Computed values

Formula & Space group & Theory & Remark & Result & experiment \\
\hline
NpNiSi2 & Cmcm & r2SCAN & - & largest atomic moment 3.58 μB; magnetisation 0.00 T; size of the spin polarisation at Fermi level 0.0 %; lead of parallel spins over the best other order -9 meV per magnetic atom & NpNiSi2 (phase not stated): saturation moment per atom = 0.268 μB (5 K, magnetization) \\
spinel manganese ferrite & #227 & HSE06 & - & largest atomic moment 4.03 μB; magnetisation 0.76 T; lead of parallel spins over the best other order -163 meV per magnetic atom & ordered moment = 4.6 μB (spinel, powder, for Mn, 4.2 K, mean over tetrahedral A site, about 81% Mn, rest Fe, neutron diffraction), saturation magnetisation = 0.52 T (298 K) \\
Li5Mn3O8 & #1 & r2SCAN & - & largest atomic moment 3.12 μB; magnetisation 0.00 T; lead of parallel spins over the best other order -6 meV per magnetic atom & - \\
LiMnAs & #129 & r2SCAN & - & largest atomic moment 3.80 μB; magnetisation 0.00 T; lead of parallel spins over the best other order -489.7 meV per magnetic atom & ordered moment = 3.72 μB (tetragonal, antiferromagnetic, for Mn, 1.6 K, neutron powder diffraction) \\
LiGd2Al & #225 & r2SCAN & - & largest atomic moment 7.37 μB; magnetisation 0.00 T; size of the spin polarisation at Fermi level 0.0 %; lead of parallel spins over the best other order -25 meV per magnetic atom & - \\
LaCo3Ni2 & P6/mmm & r2SCAN+rVV10 & the magnetic order is undecided & largest atomic moment 1.79 μB; magnetisation 0.70 T; size of the spin polarisation at Fermi level 67 %; lead of parallel spins over the best other order 1 meV per magnetic atom & - \\
Co4Te3Se & #25 & r2SCAN+rVV10 & - & largest atomic moment 1.55 μB; magnetisation 0.00 T; size of the spin polarisation at Fermi level 0.0 %; lead of parallel spins over the best other order -14 meV per magnetic atom & - \\
1144-type KCaFe4As4 & - & PBE & - & largest atomic moment 1.46 μB; magnetisation 0.00 T; size of the spin polarisation at Fermi level 0.0 %; lead of parallel spins over the best other order -44 meV per magnetic atom & - \\
RaAg3(PO4)2 & C2/m & r2SCAN & - & largest atomic moment 0.41 μB; magnetisation 0.00 T; lead of parallel spins over the best other order -32 meV per magnetic atom & - \\
Cs3Li2Mn2O8 & #8 & r2SCAN+U & the magnetic order is undecided & largest atomic moment 1.32 μB; magnetisation 0.12 T; size of the spin polarisation at Fermi level 100 %; lead of parallel spins over the best other order 2 meV per magnetic atom & - \\
GdScSb & P4/nmm & r2SCAN+rVV10 & - & largest atomic moment 7.34 μB; magnetisation 0.07 T; size of the spin polarisation at Fermi level 42 %; lead of parallel spins over the best other order -38 meV per magnetic atom & - \\
LiMnGeF7 & #5 & r2SCAN+rVV10 & - & largest atomic moment 4.20 μB; magnetisation 0.00 T; lead of parallel spins over the best other order -14.3 meV per magnetic atom & - \\